DFT results

| Compound | Space group | Case | Method | Remark | Computed VBM–CBM gap [eV] | experimental value |
|---|---|---|---|---|---|---|
| Sc3MgO | Pm | - | r²SCAN | - | 0.0 | - |
| TlK2RbBr4 | P2/m | +2.4% biaxial strain in the (001) plane | TASK | - | 5.8 | - |
| Zn3Mg3S4Se2 | P3m1 | -1% uniaxial strain along [1-100] | r2SCAN50 | - | 5.7 | - |
| hexagonal perovskite Ta4Ba5O15 | - | +1.6% uniaxial strain along [1-100] | r2SCAN50 | - | 7.9 | unstrained Ta4Ba5O15 (P-3m1): band gap 4.5 eV (powder, diffuse reflectance) |
| Sc3S4 | Cmmm | - | GGA-PBEsol | - | 0.0 | - |
| Cu2KS3 | Cmcm | - | HSEsol | - | 0.0 | - |
| Pd2Se3 | R-3c | - | HSE | - | 0.0 | - |
| Ag3Cs4F10 | I4/mmm | - | HSE | - | 0.0 | - |
| HoPr2K3Se6 | C2/m | - | HSE | 4f levels left out | 2.6 | - |
| A15 PtNb3 | Pm-3n | -3% biaxial strain in the (110) plane, other dimensions held | r2SCAN+SOC | - | 0.0 | unstrained PtNb3 (A15, Pm-3n): band gap 0 eV (a metal, no gap) |
| PtLaI | P213 | - | HSE | - | 2.5 | - |
| NbBa3KO6 | R-3c | - | HSE | - | 4.8 | - |